B₁₀Ba₂O₁₇ (space group P-1, No. 2) was studied in r2SCAN, where its volume equals 10.8 Å³ per atom. As measured, it has a volume of 10.64 Å³/atom (296 K, diffraction).
Within PET-OMat-S (machine-learned potential), AlGaIr₄Mn₂ (space group P4/mmm, No. 123) is found to have a volume of 13.9 Å³ per atom.
Cu5Ga (space group C2/m) was studied in r2SCAN, where its volume equals 11.9 Å³ per atom.
Within r2SCAN, Ba4RuAu (space group C2/m) is found to have a volume of 44.5 Å³ per atom.
Within HSE06, L12 NiPt₃ (remark: doubtful) is found to have a volume of 14.4 Å³ per atom.
Co3Ni (space group P63/mmc) (-0.8% uniaxial strain along [1-100]) was studied in PBEsol, where its volume equals 10.3 Å³ per atom.
ZrAgGa2 (space group P4/mmm) (+3% biaxial strain in the (001) plane) was studied in PBEsol, where its volume equals 17.6 Å³ per atom.
Within r²SCAN+D3(BJ), CaKO₄RbSn (space group P2/m, No. 10) is found to have a volume of 15.1 Å³ per atom.
PtFe2Ni5 (space group Cmmm) was studied in PBEsol, where its volume equals 11.3 Å³ per atom.
Within r2SCAN, C₃Ge₂Ta₅ (space group R-3m, No. 166) is found to have a volume of 13.5 Å³ per atom.
A random alloy of Zr0.5Hf0.5VSi (space group P4/nmm) was studied in r2SCAN, where its volume equals 16.1 Å³ per atom.
Hf₅N₆Y (space group C2/m, No. 12) was studied in r2SCAN, where its volume equals 12.0 Å³ per atom.
AlAu (space group Cmcm, No. 63) was studied in r2SCAN, where its volume equals 16.8 Å³ per atom.
Within r²SCAN+rVV10, CaTl2 (space group P63/mmc) is found to have a volume of 28.2 Å³ per atom.
Bi₂BrIS₂ (space group Pmm2, No. 25) was studied in optB88-vdW (remark: doubtful: it relaxed to a cell whose proportions differ from the given one's by over 8%), where its volume equals 33.3 Å³ per atom.
CuGa₂PtSr (space group P4/nmm, No. 129) (biaxial ε_∥ = +1.5%, (001) plane) was studied in r²SCAN+D3(BJ)-ATM, where its volume equals 19.3 Å³ per atom.
Within HSE06, CoIrRuW (space group Pmmm, No. 47) is found to have a volume of 13.2 Å³ per atom.
Within rVV10, SNF (space group P-421c) (at 1 GPa) is found to have a volume of 13.9 Å³ per atom.
Within r2SCAN, CsAg2F7 (space group C2/c) is found to have a volume of 17.7 Å³ per atom.
Within r2SCAN, Ag₂Ge₂Sr (space group I4/mmm, No. 139) is found to have a volume of 21.5 Å³ per atom. Measurements on it find a volume of 21.49 Å³/atom (diffraction).
vacancy-ordered double perovskite Br₆Cs₂Te was studied in PBEsol, where its volume equals 35.7 Å³ per atom. When Br6Cs2Te (Fm-3m) is measured, the volume is 35.71 Å³/atom (diffraction).
BN (space group F-43m, No. 216) (-1.2% axial strain in the [001] direction) was studied in non-SCC DFTB (tight binding), where its volume equals 6.3 Å³ per atom. Experiment gives unstrained BN (F-43m) a volume of 5.91 Å³/atom (diffraction).
Within r²SCAN+rVV10, Fr₂Se₈U₃ (space group C2/m, No. 12) is found to have a volume of 38.8 Å³ per atom.
FeMn₂Pb (space group F-43m, No. 216) was studied in PET-OMat-S (machine-learned potential) (remark: not the ground state), where its volume equals 15.5 Å³ per atom.